At the r²SCAN level, KHC3O2 (space group P21/c) shows a ∂Eg/∂p of -1.2 meV/GPa, a theoretical dE_g/d ln V of 0.02 eV, a theoretical dE_g^dir/d ln V of 0.07 eV and a hydrostatic bulk modulus of 20.4 GPa.

At the r2SCAN+rVV10 level, copper(II) nitrate (Cu(NO3)2) (space group #2) shows a ∂Eg/∂p of -50.2 meV/GPa, a theoretical dE_g/d ln V of 1.65 eV, a theoretical dE_g^dir/d ln V of 1.43 eV, a d ln μ/d ln V of the magnetic moment μ of 0.03 and a hydrostatic bulk modulus of 32.8 GPa.

At the r2SCAN+rVV10 level, C4H4CoN2O6V2 (space group #15) shows a ∂Eg/∂p of -6.3 meV/GPa, a theoretical dE_g/d ln V of 0.32 eV, a theoretical dE_g^dir/d ln V of 0.33 eV, a d ln μ/d ln V of the magnetic moment μ of -0.16 and a hydrostatic bulk modulus of 50.5 GPa.

At the r2SCAN+rVV10 level, C16H10O2S (space group #2) shows a ∂Eg/∂p of -69.2 meV/GPa, a theoretical dE_g/d ln V of 0.91 eV, a theoretical dE_g^dir/d ln V of 0.93 eV and a hydrostatic bulk modulus of 13.1 GPa.

According to r2SCAN+rVV10, RbYS2 (space group R-3m) has a ∂Eg/∂p of -41.6 meV/GPa, a theoretical dE_g/d ln V of 2.02 eV, a theoretical dE_g^dir/d ln V of 1.48 eV and a hydrostatic bulk modulus of 48.6 GPa.

According to r2SCAN+rVV10, BiAsS3 (space group Pnma) has a ∂Eg/∂p of -5.9 meV/GPa, a theoretical dE_g/d ln V of 0.30 eV, a theoretical dE_g^dir/d ln V of 0.30 eV and a hydrostatic bulk modulus of 50.4 GPa.

At the r2SCAN+rVV10 level, CaMnSi (space group #129) shows a ∂Eg/∂p of -32.8 meV/GPa, a theoretical dE_g/d ln V of 1.96 eV, a theoretical dE_g^dir/d ln V of 1.92 eV, a d ln μ/d ln V of the magnetic moment μ of 0.41 and a hydrostatic bulk modulus of 59.8 GPa.

According to r²SCAN, YBiIrO6 (space group #163) has a ∂Eg/∂p of -49.9 meV/GPa, a theoretical dE_g/d ln V of 5.37 eV, a theoretical dE_g^dir/d ln V of 5.95 eV, a d ln μ/d ln V of the magnetic moment μ of 0.95 and a hydrostatic bulk modulus of 108 GPa.

At the r²SCAN level, NH4AlBP2O8(OH) (space group P21/c) shows a ∂Eg/∂p of 104 meV/GPa, a theoretical dE_g/d ln V of -4.64 eV, a theoretical dE_g^dir/d ln V of -4.64 eV and a hydrostatic bulk modulus of 44.7 GPa.

At the r²SCAN level, thallium periodate (TlIO4) (space group #88) shows a ∂Eg/∂p of -208 meV/GPa, a theoretical dE_g/d ln V of 5.55 eV, a theoretical dE_g^dir/d ln V of 4.98 eV and a hydrostatic bulk modulus of 26.7 GPa.

At the r²SCAN level, zinc sulfide (ZnS) (space group #156) shows a ∂Eg/∂p of 59.2 meV/GPa, a theoretical dE_g/d ln V of -4.64 eV, a theoretical dE_g^dir/d ln V of -4.64 eV and a hydrostatic bulk modulus of 78.5 GPa. As measured, ZnS (F-43m) has a bulk modulus of 77.1 GPa. As measured, ZnS (phase not stated) has a pressure slope of the gap of 63 meV/GPa (direct gap E0).

At the r²SCAN level, Sr2Zn3O5 (space group #71) shows a ∂Eg/∂p of 5.2 meV/GPa, a theoretical dE_g/d ln V of -0.62 eV, a theoretical dE_g^dir/d ln V of 3.08 eV and a hydrostatic bulk modulus of 119 GPa.